SrLaMgFeO5 [P4mm], ion: H, by: interstitial, directions: 1 by a learned potential (on structures that it relaxed and DFT didn't) -> lowest barrier to long-range interstitial H migration from a machine-learned interatomic potential 0.24 eV
strontium zirconium oxide Sr6ZrO8 [Fm-3m, #225] by r2SCAN+D3(BJ) -> E_f -3.22 eV atom⁻¹
hexagonal La(0001)/monoclinic Cu2SiS3(010) interface by r2SCAN+rVV10 -> shortest distance across the interface 2.80 Å, interface dipole potential -1.28 eV
intermetallic La3Cu2In [P4/mmm, #123] by r2SCAN meta-GGA -> mean Bader charge on lanthanum atoms 1.18 e, mean Bader charge on copper atoms -1.21 e, mean Bader charge on indium atoms -1.11 e
SnGe4Te5 [Immm] by r2SCAN+rVV10 -> tin 5s density of states at the Fermi energy per eV per tin atom 0.001, tin 5p density of states at the Fermi energy per eV per tin atom 0.008, germanium 4s density of states at the Fermi energy per eV per germanium atom 0.00, germanium 4p density of states at the Fermi energy per eV per germanium atom 0.013, tellurium 5s density of states at the Fermi energy per eV per tellurium atom 0.00, tellurium 5p density of states at the Fermi energy per eV per tellurium atom 0.001
C10H8BrN3O2 [P-1, #2] by r2SCAN+rVV10 -> n(C 2p) per atom summed over filled states 2.8, occupied C 2p band center relative to the valence band maximum -4.75 eV, n(H 1s) per atom summed over filled states 0.7, occupied H 1s band center relative to the valence band maximum -5.40 eV, n(O 2p) per atom summed over filled states 4.4, occupied O 2p band center relative to the valence band maximum -3.32 eV
a-In–Si–O (36.7 at.% In, 2.8 at.% Si and 60.6 at.% O) by r2SCAN+rVV10 (remark: a learned potential made the glass; this method failed its lab check; its conductivities tend to be low) -> thermal conductivity (Allen-Feldman, 100 K) 0.426 W m-1 K-1, thermal conductivity (Allen-Feldman, 150 K) 0.554 W m-1 K-1, thermal conductivity (Allen-Feldman, 200 K) 0.642 W m-1 K-1, thermal conductivity (Allen-Feldman, 250 K) 0.702 W m-1 K-1, thermal conductivity (Allen-Feldman, 400 K) 0.791 W m-1 K-1, thermal conductivity (Allen-Feldman, 500 K) 0.818 W m-1 K-1
La3BiO3 [C2/m], neutral Bi vacancy, Bi-rich by r2SCAN meta-GGA -> formation energy of the unrelaxed defect 3.60 eV
TlMgInBr6 [P312] by r2SCAN+rVV10 -> hull distance 30 meV/atom, cohesive energy Ec 2.95 eV atom⁻¹, mass density 4.64 g/cm³, SOC-corrected formation energy -1.186 eV atom⁻¹
barium dysprosium palladium oxide BaDy2PdO5 [P4/mbm, #127], hole-type charge carriers by r2SCAN + SOC -> Seebeck coefficient S at T = 600 K and doping concentration 1e+18 cm⁻³ 833 μV/K, Seebeck coefficient S at T = 600 K and doping concentration 1e+19 cm⁻³ 634 μV/K, Seebeck coefficient S at T = 600 K and doping concentration 1e+20 cm⁻³ 436 μV/K, Seebeck coefficient S at T = 600 K and doping concentration 1e+21 cm⁻³ 240 μV/K
intermetallic Mg2Ag5In [Pbam, #55] by r2SCAN meta-GGA -> unscreened plasma energy of the conduction electrons 7.50 eV, unscreened plasma energy (minimum over polarisation directions) 7.26 eV, first (lowest) plasmon energy 8.36 eV, plasmonic quality factor −ε1/ε2 at 633 nm 1.1, opaque-surface solar absorptance α_sol 18 %, daylight transmittance of a 10 nm film 26 %
intermetallic TiVFe2 [Fm-3m, #225] by r2SCAN meta-GGA -> wavelength of the reflectance dip 440 nm, dip reflectivity R_dip 46 %
sodium lutetium molybdenum oxide NaLuMo2O8 [I-4, #82] by r2SCAN meta-GGA -> hole effective mass in the ab plane 2.4 mₑ, hole mass parallel to the c-axis 12 mₑ
Fm-3m Pd(110) on Cmc21 Sr2Nb2O7(010) by r2SCAN+rVV10 -> shortest distance across the interface 2.09 Å, interface dipole potential 0.812 eV
B2 ScCd [Pm-3m, #221] by r2SCAN meta-GGA -> modulus of rigidity (G) 36.7 GPa, modulus of elasticity 94.5 GPa, Poisson ratio 0.29, mass density 5.98 g/cm³, bulk modulus 73.6 GPa, universal anisotropy 2.7
intermetallic Y2Ni2Al [Immm, #71] by r2SCAN meta-GGA -> Vzz(Al) 1.83 ×10²¹ V/m², EFG asymmetry parameter η at the Al site 0.62, magnitude of e²qQ/h at the Al site 6.47 MHz, highest ν_NQR(Al) 1.82 MHz
Li8OBr3Cl3 [R-3m, #166] by r2SCAN meta-GGA -> conduction-band density-of-states effective mass 0.54 mₑ, electron effective density of states (Nc) at 300 K 9.9e+18 cm⁻³, energy distance from the lowest conduction band to the next 1.26 eV, hole effective mass 1.7 mₑ, hole density-of-states effective mass 3.9 mₑ, effective valence band density of states (300 K) 1.9e+20 cm⁻³
CaPtPdAl2 [P4/nmm], neutral Pt-on-Al antisite (4-fold site), 30-atom cell, from the pure elements by r2SCAN meta-GGA -> energy of formation 0.89 eV
indium antimonide InSb by PBE0 -> computed bandgap energy 0.91 eV [expt.: band gap = 0.23 eV (zinc blende, literature experimental data extrapolated to 0 K)]
intermetallic Hf3Ru2Ir(110) [P4/mmm, #123], 9.2 Å thick film by HSEsol -> DOS within ~0.2 eV of EF 0.300 states/eV per atom
Sr2(CN2)Cl2 [C2/m] by r2SCAN meta-GGA -> modulus of rigidity (G) 18.9 GPa, modulus of elasticity 50.0 GPa, Poisson ratio 0.32, mass density 3.20 g/cm³, bulk modulus 45.0 GPa, universal anisotropy 0.64
intermetallic Ni2Zn3Sn2 [P63/mmc, #194] by r2SCAN meta-GGA -> 450 nm reflectance 51 %, 550 nm reflectance 58 %, 633 nm reflectance 56 %, 650 nm reflectance 56 %
LiNpF6 [Fm-3m] by r2SCAN meta-GGA -> hull distance 0.0 meV/atom, cohesive energy Ec 4.90 eV atom⁻¹, mass density 4.37 g/cm³, SOC-corrected formation energy -3.526 eV atom⁻¹
Sr2ZnSbP [P21/m, #11] by HSE06 + SOC -> electrical conductivity per relaxation time σ/τ of the undoped material at 600 K 0.00063 ×10¹⁸ per Ω m s, electrical conductivity per relaxation time σ/τ of the undoped material at 900 K 0.025 ×10¹⁸ per Ω m s